Calculated properties

Ge2Ir2Tb (No. 129) was studied in r²SCAN, where its heat capacity C$_{v}$ at 50 K equals 47.0 J/(mol K), its heat capacity C$_{v}$ at 100 K equals 86.0 J/(mol K), its heat capacity C$_{v}$ at 200 K equals 112.0 J/(mol K), its heat capacity C$_{v}$ at 298 K equals 118.5 J/(mol K), its heat capacity C$_{v}$ at 600 K equals 123.0 J/(mol K) and its heat capacity C$_{v}$ at 1000 K equals 124.0 J/(mol K). orthorhombic CoCrSe$_{2}$ (Pmm2, No. 25) was studied in r2SCAN+rVV10, where its E_above_hull equals 179 meV per atom, its E$_{coh}$ per atom equals 3.97 eV per atom, its electronic density of states at the Fermi level N(E$_{F}$) equals 0.29 per eV per atom, its band value of the electronic specific heat coefficient equals 2.72 mJ/(mol K²) and its mass density equals 5.42 g cm⁻³. Within r²SCAN, cubic AgCoCr$_{4}$Se$_{8}$ (F-43m, No. 216) is found to have an E_above_hull of 7 meV per atom, an E$_{coh}$ per atom of 3.66 eV per atom, an electronic density of states at the Fermi level N(E$_{F}$) of 0.45 per eV per atom, a band value of the electronic specific heat coefficient of 14.7 mJ/(mol K²) and a mass density of 5.68 g cm⁻³. Within r²SCAN, orthorhombic YZr$_{5}$Ru$_{6}$ (Cmmm, No. 65) is found to have an E_above_hull of 11 meV per atom, an E$_{coh}$ per atom of 6.52 eV per atom, an electronic density of states at the Fermi level N(E$_{F}$) of 0.24 per eV per atom, a band value of the electronic specific heat coefficient of 7.0 mJ/(mol K²) and a mass density of 9.02 g cm⁻³. Within PBEsol+DMFT, tetragonal ScIrRuB$_{2}$ (I-4m2, No. 119) is found to have an electronic specific heat coefficient of 4.020 mJ/(mol K²). tetragonal Ta$_{2}$NbRu (P4/mmm, No. 123) was studied in r²SCAN, where its E_above_hull equals 16 meV per atom, its E$_{coh}$ per atom equals 7.46 eV per atom, its electronic density of states at the Fermi level N(E$_{F}$) equals 0.40 per eV per atom, its band value of the electronic specific heat coefficient equals 3.80 mJ/(mol K²), its mass density equals 13.73 g cm⁻³ and its ΔE$_{f}$ with SOC equals -0.305 eV per atom. Within r2SCAN+rVV10, rhombohedral Sb$_{2}$Te$_{2}$S (R-3m, No. 166) is found to have a 50 K vibrational entropy of 42.0 J/(mol K), a 100 K vibrational entropy of 101.0 J/(mol K), a 200 K vibrational entropy of 178.0 J/(mol K), a 298 K vibrational entropy of 226.0 J/(mol K), a 600 K vibrational entropy of 312.0 J/(mol K) and a 1000 K vibrational entropy of 375.5 J/(mol K). As measured, it has a standard entropy of 200.2 J/(mol K) (298 K, EMF of concentration cells). tetragonal Hf$_{2}$NiRu (P4/mmm, No. 123) was studied in r²SCAN, where its E_above_hull equals 84 meV per atom, its E$_{coh}$ per atom equals 6.52 eV per atom, its electronic density of states at the Fermi level N(E$_{F}$) equals 0.56 per eV per atom, its band value of the electronic specific heat coefficient equals 5.28 mJ/(mol K²), its mass density equals 13.08 g cm⁻³ and its ΔE$_{f}$ with SOC equals -0.606 eV per atom. Within r²SCAN, spinel Cu$_{2}$GeO$_{4}$ is found to have a 50 K vibrational entropy of 8.4 J/(mol K), a 100 K vibrational entropy of 32.9 J/(mol K), a 200 K vibrational entropy of 88.2 J/(mol K), a 298 K vibrational entropy of 135.8 J/(mol K), a 600 K vibrational entropy of 239.4 J/(mol K) and a 1000 K vibrational entropy of 324.1 J/(mol K). Within r²SCAN, Bi2Ta3S6 (P63/mcm) is found to have an E_above_hull of 0.0 meV per atom, an E$_{coh}$ per atom of 5.22 eV per atom, an electronic density of states at the Fermi level N(E$_{F}$) of 0.30 per eV per atom, a band value of the electronic specific heat coefficient of 7.8 mJ/(mol K²), a mass density of 7.68 g cm⁻³ and a ΔE$_{f}$ with SOC of -1.026 eV per atom. Within r²SCAN, hexagonal TmCuSi (P6$_{3}$/mmc, No. 194) is found to have a 50 K vibrational entropy of 11.4 J/(mol K), a 100 K vibrational entropy of 35.7 J/(mol K), a 200 K vibrational entropy of 74.4 J/(mol K), a 298 K vibrational entropy of 101.1 J/(mol K), a 600 K vibrational entropy of 151.2 J/(mol K) and a 1000 K vibrational entropy of 189.0 J/(mol K). orthorhombic Y$_{2}$IrCoZn (Imm2, No. 44) was studied in PBEsol+DMFT, where its electronic specific heat coefficient equals 11.225 mJ/(mol K²).